[GFN1-xTB (tight binding)] Al2GaBP4 (Amm2): cell volume per atom = 19.3 Å³ per atom
[rev-vdW-DF2] PbSe (Cmcm): cell volume per atom = 28.8 Å³ per atom; vs lab value: PbSe (Fm-3m): volume = 28.45 Å³/atom (120 K, diffraction)